| crystal | symmetry | case | functional | remark | result | experimental value |
|---|---|---|---|---|---|---|
| BaV2H2 | No. 164 | - | MACE-MPA-0 (machine-learned potential) | - | heat of formation 0.36 eV atom⁻¹ | - |
| NiAgRh2 | No. 139 | - | PBEsol | - | elastic modulus C12 197.5 GPa; elastic modulus C13 172.8 GPa; elastic modulus C33 261.0 GPa; elastic modulus C44 103.1 GPa; largest atomic spin magnetic moment 0.540 Bohr magnetons; free-carrier plasma energy averaged over all directions 5.930 eV | - |
| rock-salt BaSe | Fm-3m | - | a learned potential, quasi-harmonic to first order, on a structure that the potential relaxed and DFT didn't | - | average linear thermal expansion coefficient at 300 K (machine-learning potential) 12.1 ×10⁻⁶ K⁻¹; linear thermal expansivity α averaged over 300–1000 K with a machine-learned force field 12.3 ×10⁻⁶ K⁻¹; average Grüneisen parameter at 300 K from a machine-learning potential 1.32; α_V K_T (300 K, ML potential) 1.50 MPa/K; linear thermal expansion coefficient along the a axis at 300 K from a machine-learning potential 12.1 ×10⁻⁶ K⁻¹; coefficient of thermal expansion in the b direction at 300 K calculated with a machine learning interatomic potential 12.1 ×10⁻⁶ K⁻¹ | - |
| TiFeSi | P-62m | - | PBE | - | site magnetic moment (max.) 1.15 Bohr magnetons; saturation magnetic polarisation J_s 0.11 T; abs((N_↑ − N_↓)/(N_↑ + N_↓)) at E_F 51 %; FM stabilisation energy against the most favourable competing order -16 meV per magnetic atom | - |
| Li2RuO3 | No. 12 | - | r2SCAN | - | mean atomic volume 8.8 Å³/atom | - |
| LiBaSb | P63/mmc | - | r²SCAN+rVV10 | - | electron band mass 0.40 m_0 | - |
| ScRe3OsSi2 | No. 38 | - | r2SCAN | - | mean atomic volume 15.4 Å³/atom | - |
| ScCo2C2 | No. 194 | - | r2SCAN | - | mean atomic volume 10.0 Å³/atom | - |
| Cs2CrCl6 | Fm-3m | - | r²SCAN+rVV10 | - | mean atomic volume 28.6 Å³/atom | - |
| Li2CoInO4 | P4122 | - | r²SCAN+U | - | ρ 5.69 g/cm3 | - |
| ordered Li2Se0.5S0.5 | No. 166 | SL with (m, n) = (1, 1) | PBEsol | - | heat of formation -1.30 eV atom⁻¹ | - |
| cementite-type Fe3B | - | - | r2SCAN | - | heat of formation -0.16 eV atom⁻¹ | - |
| orthorhombic CaHfO3 | Pnma | - | DD-r²SCANH with spin-orbit coupling | - | offset of the lowest direct gap above the band gap computed with DD-r²SCANH 0.00 eV | - |
| sphalerite (ZnS) | - | under uniaxial strain of -1% in the [111] direction | PBE+D3(BJ) | - | total energy per atom referenced to zero strain 0.749 meV atom⁻¹; longitudinal stress in uniaxial tension (+) or compression (−) -1.172 GPa | - |
| C14 YRu2 | - | spin-unpolarized | r2SCAN | - | ρ 9.14 g/cm3; cohesive energy per atom 5.89 eV atom⁻¹; DOS at E_F 1.03 per eV per atom | - |
| YAlN2 | No. 156 | (0001)-plane biaxial strain: -1% | LDA | - | mean atomic volume 13.7 Å³/atom | - |
| IrCu | No. 123 | - | LDA | - | average DOS within approximately ±0.2 eV of the Fermi level 1.491 states/eV per atom; average electron speed at the Fermi level 3.512 10⁵ m/s; free-carrier plasma energy averaged over all directions 7.536 eV; unscreened plasma energy in the basal plane 8.090 eV; c-axis Drude plasma frequency 6.281 eV; direction-averaged ρλ 4.407 10⁻¹⁶ Ω m² | - |
| LiNH2 | No. 13 | - | r²SCAN+rVV10 | - | heat of formation -0.57 eV atom⁻¹ | LiNH2 (tetragonal, I-4): formation enthalpy = -180 kJ/mol |
| antifluorite Rb2S | Fm-3m | - | PET-OMAD-S (machine-learned potential) | without LO-TO splitting | highest Γ-point phonon frequency 145 cm^-1 | - |
| CsCaAs | P63/mmc | - | r²SCAN+rVV10 | - | heat of formation -0.83 eV atom⁻¹ | - |
| SrAu5 | No. 191 | - | r2SCAN | - | frequency of the highest optical mode at q = 0 neglecting LO–TO splitting 171 cm^-1; minimum optical vibrational frequency 42 cm^-1; in-phase vibration frequency of Sr and its periodic replicas 87 cm^-1 | - |
| YFe2B2 | No. 139 | - | r2SCAN | - | heat of formation -0.34 eV atom⁻¹ | - |
| BaTi2O5 | No. 65 | - | r2SCAN | - | net magnetic moment μ 0.00 μB/atom | - |
| AgIn | No. 187 | - | r2SCAN | - | lowest ω_opt(Γ) (< 0 if imaginary) 71.50 cm^-1; ab-plane electron-phonon resistivity at 300 K 13.24 μΩ·cm; e-ph resistivity at 300 K (I ∥ c) 13.42 μΩ·cm; EPC constant λ 0.618; mean free path l_e of conduction electrons at 300 K 9.175 nm | - |
| Sc(SO4)Br | No. 15 | gap: HSE06, wavelength: 589, thickness: 500 | r²SCAN+rVV10 | - | calculated E_P at the smallest direct gap 0.19 eV | - |
| Hf2Re3Os | P63/mmc | - | r2SCAN | - | net magnetic moment μ 0.00 μB/atom | - |
| Ti7Fe9Al2 | P-3m1 | - | r2SCAN | - | heat of formation -0.25 eV atom⁻¹ | - |
| K2PtAs2 | Cmcm | - | HSE06 | - | calculated smallest direct band-gap energy E_g,dir 0.96 eV | - |
| LuAlCl6 | No. 146 | - | DD-r²SCANH with spin-orbit coupling | - | offset of the lowest direct gap above the band gap computed with DD-r²SCANH 0.10 eV | - |
| NiAgAl | I4mm | - | PET-OMat-S (machine-learned potential) | - | VRH shear modulus G 42.10 GPa; Young's modulus (Voigt–Reuss–Hill average) 113.2 GPa; elastic modulus C11 148.2 GPa; elastic modulus C12 114.8 GPa; elastic modulus C13 105.2 GPa; elastic modulus C33 145.1 GPa | - |
| monoclinic double perovskite Sr2CoWO6 | - | - | PBE+U | - | largest atomic spin magnetic moment 2.740 Bohr magnetons | ordered moment = 2.35 μB (powder, for Co, 4 K, neutron diffraction) |
| cubic Na3Sb | - | - | diffusion Monte Carlo on cohesion (with LDA's fixed nodes) | - | cohesive energy E_coh from diffusion quantum Monte Carlo 2.03 eV atom⁻¹ | - |